Calculated properties

Measurements on PdH (Fm-3m) find a volume of 8.52 Å³/atom (diffraction). Calculations on beta-PdH with PBE+D3 yield a volume of 8.5 Å³ per atom.
With DFT-HSE06, we obtain for NbCoRuSi2 [I-4m2] a volume of 13.6 Å³ per atom.
As measured, BaCdSbF (P4/nmm) has a volume of 25.53 Å³/atom (200 K, diffraction). Calculations on BaCdSbF [P4/nmm] with r2SCAN+rVV10 yield a volume of 25.5 Å³ per atom.
As measured, C6H4S4 (P21/c) has a volume of 13.96 Å³/atom (150 K, diffraction). With r2SCAN+rVV10, we obtain for C₆H₄S₄ [P2₁/c] a volume of 13.5 Å³ per atom.
Calculations on Cs3Li2NpBr9 [P-3m1] with r2SCAN+U yield a volume of 35.0 Å³ per atom.
Calculations on Sr2PtO4 [Cmmm] with SG4 yield a volume of 16.7 Å³ per atom.
Calculations on Na₂InBiCl₆ [R3] with DFT (LDA) yield a volume of 25.9 Å³ per atom.
In experiments on Na2BeSiO4 (Pca21), the volume is 10.51 Å³/atom (diffraction). With DFT-r2SCAN, we obtain for Na₂BeSiO₄ [P2₁/c] a volume of 10.7 Å³ per atom.